{"formula": "CoNb2O6", "sg": "No. 12", "lab value": "CoNb2O6 (Pbcn): Néel temperature = 2.95 K (into an incommensurate spin-density wave)", "xc": "r²SCAN+U", "Neel temperature [K]": 22, "mean field temperature [K]": 33, "Curie Weiss temperature [K]": -25, "magnon bandwidth [meV]": 7.1, "fastest magnon speed [km/s]": 3.9, "slowest magnon speed [km/s]": 1.7}